First-principles data

| formula | space group | system | method | remark | result | experiment |
|---|---|---|---|---|---|---|
| V2Se9 | C2/c | at 300 K | r2SCAN+rVV10 | - | frequency below which heat is carried in 100 nm grains (50%) 36 cm-1; frequency below which heat is carried in 100 nm grains (90%) 71 cm-1 | - |
| trigonal CaSiTeO$_6$ | P312 | free holes | HSE06+SOC | The holes are so heavy that they may hop rather than move in bands, which the calculation assumes | highest power factor over relaxation time (300 K) 21 ×10¹⁰ W/(m K² s); highest power factor over relaxation time (600 K) 25 ×10¹⁰ W/(m K² s); highest power factor over relaxation time (900 K) 24 ×10¹⁰ W/(m K² s) | - |
| rhombohedral Sc-Ti-Co-Pd compound ScTi$_4$Co$_3$Pd$_{12}$ | R3m | double counting: fixed, bands: pbesol, kelvin: 600 | PBEsol+DMFT at 600 K with a fixed double counting | - | magnetic ions' share of the states at the poorer edge of the gap by DMFT, taken as 0 if there is no gap or a wide band sets it 0.00 % | - |
| monoclinic sodium zirconium fluoride NaZr$_2$F$_8$ | C2/m | - | r²SCAN | - | formation energy -3.75 eV/atom | - |
| cubic Ba$_2$BiSbO$_6$ | Fm$\bar{3}$m | - | HSE06 | - | electronic permittivity 4.62; refractive index 2.15; birefringence 0.000; reflectance below the gap 0.133; electronic polarisability 20.6 Å³ per formula unit | - |
| orthorhombic thallium silver selenide TlAgSe | Pnma | conduction electrons | HSE06+SOC | - | highest power factor over relaxation time (with a coefficient of at least 100 microvolt per K, 300 K) 8.1 ×10¹⁰ W/(m K² s); highest power factor over relaxation time (with a coefficient of at least 100 microvolt per K, 600 K) 28 ×10¹⁰ W/(m K² s) | - |
| In2SnTe | I-42d | - | HSE06+D3 | - | computed least direct gap 0.54 eV; density 5.70 g/cm³; energy above competing phases 60 meV/atom | - |
| monoclinic Cu$_2$In$_2$TeS$_3$ | C2 | - | PET-OMat-S (machine-learned potential) | - | shear modulus (Hill average) 22.87 GPa; Young's modulus (Hill average) 60.56 GPa; highest zone-centre vibration of the computed cell 283.6 cm⁻¹; energy of mixing from CuInS2 and CuInTe2 in the I-42d structure 25.57 meV/atom; Poisson's ratio (Hill average) 0.324; longitudinal speed of sound in a polycrystal 4.167 km/s | - |
| monoclinic neodymium nickel manganese oxide Nd$_2$NiMnO$_6$ | P2$_1$/c | at a temperature of 600 K | r2SCAN+U | - | lattice thermal conductivity within one 100 nm grain (a) 2.5 W/(m K); lattice thermal conductivity within one 100 nm grain (b) 2.2 W/(m K); lattice thermal conductivity within one 100 nm grain (c) 2.5 W/(m K) | - |
| NaTa3O8 | Ibam | O vacancy, site 16k at 0.19 0.36 0.3 | DD-RSH-CAM | further charges may be stable | transition level above valence band (+2/+1) 4.41 eV; transition level below conduction band (+2/+1) 0.81 eV | - |
| ScAsTe | Pnma | - | r²SCAN | - | lattice thermal conductivity in its best direction at 300 K by the Boltzmann equation in r2SCAN 5.76 W/(m K) | - |
| tetragonal mercury oxide HgO | P4$_1$ | - | HSE06 with spin-orbit coupling | - | band gap with spin-orbit coupling in HSE06 2.69 eV; spin splitting at the valence edge in HSE06 0.000 meV; linear coefficient of the valence edge's spin splitting in HSE06 0.02 eV Å; share of Rashba's pattern in the valence edge's spins in HSE06 0.00 %; spin splitting at the conduction edge in HSE06 5 meV; linear coefficient of the conduction edge's spin splitting in HSE06 0.20 eV Å | HgO (Pnma): band gap = 2.19 eV (powder, photoconductivity) |